Task: estimate the DFT (PBEsol) result for the (100) surface of InAlN2 (Pmn21) (4.9 Å film).
Answer: surface ionisation energy 5.23 eV

Q: What does hybrid DFT (HSE06) give for the (010) surface of SnS (Pnma) (6.0 Å film)?
A: The surface ionisation energy is 5.17 eV.
As measured, SnS (Pnma) has a surface ionisation energy of 4.71 eV (single crystal, 300 K, XPS).

Task: estimate the revTPSS result for a (112̄0) slab of ordered Hg₀.₈Zn₀.₂Se (No. 160) (6.5 Å slab).
Answer: surface ionisation energy 5.48 eV

Q: What does vdW-DF-cx give for a (112̄0) slab of Zn₂MgTe₃ (No. 156) (4.4 Å slab)?
A: The surface ionisation energy is 5.58 eV.

Q: What does DFT-LDA give for a nanosheet of ordered Sn₀.₅Ge₀.₅Se (No. 26) (2 layers thick) (remark: doubtful)?
A: The surface ionisation energy is 5.13 eV.

Task: estimate the PBE+D3(BJ) result for a nanosheet of BiSbSeTe₂ (No. 160) (3 layers thick) (remark: doubtful).
Answer: surface ionisation energy 4.73 eV

Q: What does AM05 give for a (010) slab of AlGaIn₂N₄ (No. 8) (5.0 Å slab)?
A: The surface ionisation energy is 5.06 eV.

Task: estimate the DFT (r2SCAN) result for a (112̄0) slab of ordered CdS₀.₅Se₀.₅ (No. 166) (7.9 Å slab).
Answer: surface ionisation energy 5.40 eV

Task: estimate the r²SCAN+rVV10 result for a (011̄2) slab of AlYF₆ (No. 148).
Answer: surface ionisation energy 9.94 eV

Task: estimate the r²SCAN+D4 result for a (112̄0) slab of ordered In₀.₅Ga₀.₅As (No. 156) (8.4 Å slab).
Answer: surface ionisation energy 5.36 eV

Q: What does DFT (PBE) give for the (100) surface of InGaAl2N4 (I-4) (11.4 Å film)?
A: The surface ionisation energy is 4.71 eV.

Q: What does DFT-LDA give for a (110) slab of alpha-InCuSe₂ (12.2 Å slab)?
A: The surface ionisation energy is 5.10 eV.
Measurements on InCuSe2 (I-42d) find a surface ionisation energy of 5.65 eV (single crystal, (011) face, photoelectron spectroscopy).

Task: estimate the DFT (PBEsol) result for the (100) surface of AgBiSCl2 (Cmcm) (6.0 Å film).
Answer: surface ionisation energy 6.11 eV

Task: estimate the DFT (r2SCAN) result for a (112̄0) slab of Hg₂CdSeTe₂ (No. 156) (4.6 Å slab).
Answer: surface ionisation energy 5.43 eV

Q: What does r²SCAN+D3(BJ) give for a (0001) slab of alpha-Ga₂O₃ (No. 167) (6.7 Å slab)?
A: The surface ionisation energy is 7.31 eV.

Q: What does HSE06@PBE give for the (001) surface of monoclinic HfO2 (P21/c) (7.8 Å film)?
A: The surface ionisation energy is 8.46 eV.